Computed values

Crystal  Symmetry  Case  Method  Remark  top zone-centre optical mode [cm^-1]  lab value
FOSc  Pnma  -  PBEsol  without LO-TO splitting  638  -
BeSe$_{2}$Zn  Pmc2$_{1}$  -  r2SCAN  without LO-TO splitting  518  -
B$_{2}$NP  Pmn2$_{1}$  -  GFN1-xTB (tight binding)  without LO-TO splitting  962  -
O$_{6}$ScTaZr  P4$_{2}$nm  under biaxial strain of -1.2% in the (001) plane  HSE06  without LO-TO splitting  860  -
chalcopyrite P$_{2}$SnZn  -  uniaxial [110] strain of +3%  PBEsol  without LO-TO splitting  344  -
Ta7In  Fm-3m  -  PET-MAD-S 1.6 (machine-learned potential)  without LO-TO splitting  186  -
cubic BaO$_{3}$Ti  -  -  PBEsol  without LO-TO splitting  467  BaO3Ti (P4mm): highest zone-centre phonon 515 cm⁻¹ (single crystal, Raman)
GeMo$_{7}$  Pm$\bar{3}$  -  MACE-MPA-0 (machine-learned potential)  without LO-TO splitting  215  -
C$_{6}$Hf$_{2}$NbTa$_{3}$  P$\bar{3}$m1  -  SevenNet-l3i5 (machine-learned potential)  without LO-TO splitting  686  -
Cu$_{3}$Ga$_{4}$PdY$_{2}$  P$\bar{4}$m2  -  PET-OMat-S (machine-learned potential)  without LO-TO splitting  248  -
brownmillerite Sr2In2O5  Ima2  -1% uniaxial strain along [001]  r2SCAN  without LO-TO splitting  697  -
Ba6GeO8  Fm-3m  -  r2SCAN  without LO-TO splitting  469  -
Co$_{6}$NiPt  P4/nmm  -  SevenNet-0 (machine-learned potential)  without LO-TO splitting  251  -
V5Ni  Cmmm  -  PBEsol  without LO-TO splitting  306  -
cubic Si$_{2}$Sr  -  -  PET-OMAD-S (machine-learned potential)  without LO-TO splitting  419  -
BeCd$_{4}$SSe$_{4}$  R3m  -  PET-OMat-S (machine-learned potential)  without LO-TO splitting  512  -
AlZn$_{2}$  C2/m  -  PET-OMAD-S (machine-learned potential)  doubtful: it relaxed to a cell whose proportions differ from the given one's by over 8%; without LO-TO splitting  308  -
In$_{3}$Ir$_{2}$  P$\bar{3}$m1  -  LDA  without LO-TO splitting  214  -
Mo$_{2}$O$_{8}$Zr  P$\bar{3}$m1  -  r2SCAN+rVV10  without LO-TO splitting  1017  -
CsRb2MnO4  I-42m  -  PET-OMat-S (machine-learned potential)  without LO-TO splitting  721  -
AgBaC$_{2}$O$_{6}$  C2/c  -  r2SCAN  without LO-TO splitting  1528  -
Mg$_{2}$N$_{2}$Zr  P$\bar{3}$m1  ε = -3% along [0001], all other strain components zero  HSE06  without LO-TO splitting  530  -
FLaS  P4/nmm  -  PBEsol  without LO-TO splitting  334  -
ZnV2O6  Amm2  -1% biaxial strain in the (001) plane  PBEsol  without LO-TO splitting  1061  unstrained ZnV2O6 (C2/m): highest zone-centre phonon 914 cm⁻¹ (powder, Raman)
LaYZn2In2  P-3m1, no. 164  -  PBEsol  without LO-TO splitting  191  -
BiF$_{3}$  Cmcm  -  BEEF-vdW  without LO-TO splitting  395  -
wurtzite MgSe  P6$_{3}$mc  uniaxial [1$\bar{1}$00] strain of -1.5%  PBEsol  without LO-TO splitting  292  -
CrH$_{6}$La  R$\bar{3}$m  -  HSE06  not the ground state; without LO-TO splitting  1727  -
GeIn$_{3}$Pt$_{4}$  I4/mmm  -  PET-OMAD-S (machine-learned potential)  doubtful: it relaxed to a cell whose proportions differ from the given one's by over 8%; without LO-TO splitting  188  -
Cu$_{7}$Ge  Fm$\bar{3}$m  -  r2SCAN  without LO-TO splitting  247  -
BaCa$_{2}$Zn$_{2}$  Cmmm  -  r2SCAN  without LO-TO splitting  172  -
BiNaO$_{6}$Zr$_{2}$  R3  -  PBEsol  without LO-TO splitting  762  -